Crystal, Symmetry, System, Functional, Volume [Å³/atom], expt.
wurtzite BeO, #186, at 3 GPa, Tersoff (force field), 7.3, BeO (P63mc) at ambient pressure: volume 6.90 Å³/atom (diffraction)
WCoSi, #74, -, DFT (r2SCAN), 12.0, -
RbOH, P4/nmm, -, DFT (r2SCAN), 15.8, -
MgAl2SiP4, #36, -, DFT (r2SCAN), 20.8, -
TiSi, Cmmm, -, DFT-PBEsol, 14.1, -
α-Hf, -, -, DFT (r2SCAN), 22.3, volume 22.38 Å³/atom (diffraction)
Li5ReO6, #151, -, DFT (r2SCAN), 8.5, volume 8.62 Å³/atom (diffraction)
rock salt SrTe, #225, -, DFT (r2SCAN), 37.6, -
W3Mo4Mn, #229, -, DFT (r2SCAN), 15.5, -
TaW2, I4/mmm, -, PET-OMAD-S (machine-learned potential), 16.3, -
TaV3, #225, -, DFT-PBE, 14.7, -
NiGaSi, I4/mmm, -, DFT (r2SCAN), 13.7, -
3C-SiC, #216, +1% uniaxial strain along [110], GFN1-xTB (tight binding), 11.3, unstrained SiC (F-43m): volume 10.35 Å³/atom (diffraction)
CsCl-type RhAl, -, -1.5% uniaxial strain along [111], DFT-PBEsol, 13.0, -
RuNbN2, P-6m2, -, PET-OMat-S (machine-learned potential), 10.7, -
TiTa2B4, #71, -, DFT (r2SCAN), 10.1, -
MgZn2O3, I-4m2, +2% biaxial strain in the (100) plane, DFT-PBEsol, 12.1, -
ordered NaGa0.5Al0.5SiO4, #4, -, DFT (r2SCAN), 12.9, -
Hf2MoNbN4, I-4m2, -, DFT (r2SCAN), 11.0, -
AcZn3N3, R-3c, -, hybrid DFT (HSE06), 16.5, -
Ba2PbCeO6, P21/c, -, DFT (r2SCAN), 16.4, -
ScAl2N3, #156, +1% uniaxial strain along [0001], DFT-PBEsol, 11.8, -
Cs2ZrF6, #164, -, DFT (r2SCAN), 19.6, volume 19.81 Å³/atom (diffraction)
ordered Si0.5Ge0.5, #51, -1% biaxial strain in the (001) plane, Tersoff (force field), 21.0, -
B2AlN3, I-4m2, -, PET-OMAD-S (machine-learned potential), 7.3, -
α-Cs3Sb2Cl9, P-3m1, -, r2SCAN+rVV10, 32.1, Cs3Sb2Cl9 (P321): volume 33.68 Å³/atom (diffraction)
Pb4SCl6, Imm2, -, r2SCAN+rVV10, 26.5, -
W2PtAl5, #123, -, PET-MAD-S 1.6 (machine-learned potential), 15.1, -
LiBa4Ta3O12, #160, -, DFT-PBEsol, 13.7, LiBa4Ta3O12 (P63mc): volume 13.91 Å³/atom (diffraction)
LaZn2Al2, #139, -, DFT (r2SCAN), 19.8, volume 20.29 Å³/atom (diffraction)
Hg24Pb17Se11, #38, -, DFT (r2SCAN), 28.3, -
face-centered cubic Al, -, -, DFT (LDA), 15.8, volume 16.60 Å³/atom (diffraction)